First-principles data

Compound, Space group, System, Method, Result, lab value
cubic Laves phase Cr2Ti, -, +2.25% shear strain between [001] and [110], DFT-PBEsol, D(E) averaged from about 0.2 eV below to about 0.2 eV above E_F 0.541 states/eV per atom; strain-induced change in total energy 1.636 meV atom⁻¹; shear component of the stress tensor 1.843 GPa, -
MnRbSe2, No. 119, -, DFT-HSE06, D(E) averaged from about 0.2 eV below to about 0.2 eV above E_F 0.298 states/eV per atom; spin polarisation near the Fermi level 100 %; largest on-site spin moment 4.186 μ_B, -
Pd6MgSc, No. 123, -, DFT-HSE06, D(E) averaged from about 0.2 eV below to about 0.2 eV above E_F 0.616 states/eV per atom, -
HfSTe, No. 39, +2.25% shear strain between [001] and [010], v2-sregTM, D(E) averaged from about 0.2 eV below to about 0.2 eV above E_F 0.184 states/eV per atom, -
infinite-layer CuSrO2, No. 123, -1.6% biaxial strain in the (001) plane, LAK, D(E) averaged from about 0.2 eV below to about 0.2 eV above E_F 0.165 states/eV per atom; average band velocity magnitude at E_F 7.120 10⁵ m/s, -
Sn4AuAg2, No. 12, -, DFT-r2SCAN, "D(E) averaged from about 0.2 eV below to about 0.2 eV above E_F 0.412 states/eV per atom; arithmetic mean of the Voigt and Reuss shear moduli 15.94 GPa; VRH Young's modulus 44.23 GPa; Poisson's ratio (Voigt–Reuss–Hill average) 0.387; speed of sound (longitudinal, polycrystalline) 3.154 km s⁻¹; polycrystalline transverse sound velocity 1.352 km s⁻¹", -
SrPtSi3, I4mm, at 5 GPa, rev-vdW-DF2, D(E) averaged from about 0.2 eV below to about 0.2 eV above E_F 0.283 states/eV per atom, -
Zr4RhCu, Cmmm, on the lattice of Ti4RhCu, r2SCAN+SOC, D(E) averaged from about 0.2 eV below to about 0.2 eV above E_F 0.394 states/eV per atom, -
SnZr4C2Se, No. 187, -, optB86b-vdW, D(E) averaged from about 0.2 eV below to about 0.2 eV above E_F 0.369 states/eV per atom, -
Ag3Cr, No. 139, -, DFT-r2SCAN, D(E) averaged from about 0.2 eV below to about 0.2 eV above E_F 0.344 states/eV per atom; spin polarisation near the Fermi level 7.59 %; largest on-site spin moment 4.068 μ_B, -
Ti2Ag, I4/mmm, -1% uniaxial strain along [100], DFT-HSE06, D(E) averaged from about 0.2 eV below to about 0.2 eV above E_F 0.402 states/eV per atom; average band velocity magnitude at E_F 5.120 10⁵ m/s; strain-induced change in total energy 0.641 meV atom⁻¹; tension-positive uniaxial stress -1.433 GPa, -
AlZnHf2, No. 123, -, DFT (LDA), D(E) averaged from about 0.2 eV below to about 0.2 eV above E_F 0.745 states/eV per atom; average band velocity magnitude at E_F 3.819 10⁵ m/s; structural energy difference relative to the Pmmm form -8.66 meV atom⁻¹, -
GaRhRuTa, No. 216, on the lattice of ZrRuRhGa, DFT-PBEsol, D(E) averaged from about 0.2 eV below to about 0.2 eV above E_F 0.979 states/eV per atom; average band velocity magnitude at E_F 2.345 10⁵ m/s, -
MgPt5Ag2, I4/mmm, "(100) surface, 9.8 Å film", r2SCAN+SOC, D(E) averaged from about 0.2 eV below to about 0.2 eV above E_F 0.715 states/eV per atom, -
Al4CuRu2, No. 166, -, DFT-r2SCAN, D(E) averaged from about 0.2 eV below to about 0.2 eV above E_F 0.249 states/eV per atom, -
TiCr4C5, No. 166, -, DFT-HSE06, D(E) averaged from about 0.2 eV below to about 0.2 eV above E_F 0.188 states/eV per atom; spin polarisation near the Fermi level 59.47 %; largest on-site spin moment 2.262 μ_B, -
CuAuSrGe2(100) surface, No. 119, 4.3 Å film, DFT-r2SCAN, D(E) averaged from about 0.2 eV below to about 0.2 eV above E_F 0.557 states/eV per atom, -
VTe2, R3m, at 0.5 GPa, DFT (LDA), D(E) averaged from about 0.2 eV below to about 0.2 eV above E_F 0.639 states/eV per atom; average band velocity magnitude at E_F 2.228 10⁵ m/s; spin polarisation near the Fermi level -33.73 %; largest on-site spin moment 0.723 μ_B, -
Co3Hf2Si4, No. 164, -, WC, D(E) averaged from about 0.2 eV below to about 0.2 eV above E_F 0.688 states/eV per atom, -
AlCu, No. 6, -, DFT-PBEsol, D(E) averaged from about 0.2 eV below to about 0.2 eV above E_F 0.281 states/eV per atom, -
Co2ZrCa, No. 123, on the lattice of CaZrIr2, rSCAN, D(E) averaged from about 0.2 eV below to about 0.2 eV above E_F 0.763 states/eV per atom; spin polarisation near the Fermi level -26.70 %; largest on-site spin moment 1.358 μ_B, -
HfSbTe4, No. 12, -, vdW-DF2, D(E) averaged from about 0.2 eV below to about 0.2 eV above E_F 0.693 states/eV per atom, -
NiRu2Mo, No. 187, at 3 GPa, DFT-HSE06, D(E) averaged from about 0.2 eV below to about 0.2 eV above E_F 0.924 states/eV per atom; average band velocity magnitude at E_F 3.820 10⁵ m/s, -
NbV2Ga3, C2/m, -, DFT (LDA), D(E) averaged from about 0.2 eV below to about 0.2 eV above E_F 0.644 states/eV per atom, -
Pt2Co4Fe2Mn, No. 156, +2% biaxial strain in the (0001) plane, DFT-r2SCAN, D(E) averaged from about 0.2 eV below to about 0.2 eV above E_F 0.729 states/eV per atom; spin polarisation near the Fermi level -55.47 %; largest on-site spin moment 3.349 μ_B, -
CrHf2N3, No. 71, +0.75% biaxial strain in the (001) plane, DFT-r2SCAN, D(E) averaged from about 0.2 eV below to about 0.2 eV above E_F 0.245 states/eV per atom; spin polarisation near the Fermi level -10.26 %; largest on-site spin moment 2.709 μ_B; strain-induced change in total energy 1.870 meV atom⁻¹; mean in-plane stress (negative in compression) 3.628 GPa, -
B2 ZnY, -, -, DFT (LDA), D(E) averaged from about 0.2 eV below to about 0.2 eV above E_F 1.162 states/eV per atom; average band velocity magnitude at E_F 2.779 10⁵ m/s; arithmetic mean of the Voigt and Reuss shear moduli 35.43 GPa; VRH Young's modulus 91.41 GPa; c11 102.5 GPa; c12 57.62 GPa, "C11 94 GPa, C12 46.5 GPa (single crystal, single-crystal measurement)"
Ni4SiGe3, No. 6, -, revTPSS, D(E) averaged from about 0.2 eV below to about 0.2 eV above E_F 0.279 states/eV per atom, -
Zr2TaVGe2, Immm, -, HSEsol+SOC, D(E) averaged from about 0.2 eV below to about 0.2 eV above E_F 0.339 states/eV per atom, -
MgIr2ZnGa2, P-3m1, -, DFT-r2SCAN, D(E) averaged from about 0.2 eV below to about 0.2 eV above E_F 0.343 states/eV per atom; direction-averaged ω_p 5.873 eV; ω_p (basal plane) 6.464 eV; ω_p ∥ c 4.463 eV; orientation-averaged ρλ product 11.18 10⁻¹⁶ Ω m²; in-plane ρ_0 × λ (⊥ c) 9.436 10⁻¹⁶ Ω m², -
Nb3TaTi2, No. 65, -, TM, D(E) averaged from about 0.2 eV below to about 0.2 eV above E_F 1.777 states/eV per atom, -
FeGaGe, F-43m, -, vdW-DF3-opt2, D(E) averaged from about 0.2 eV below to about 0.2 eV above E_F 0.865 states/eV per atom; average band velocity magnitude at E_F 4.203 10⁵ m/s, -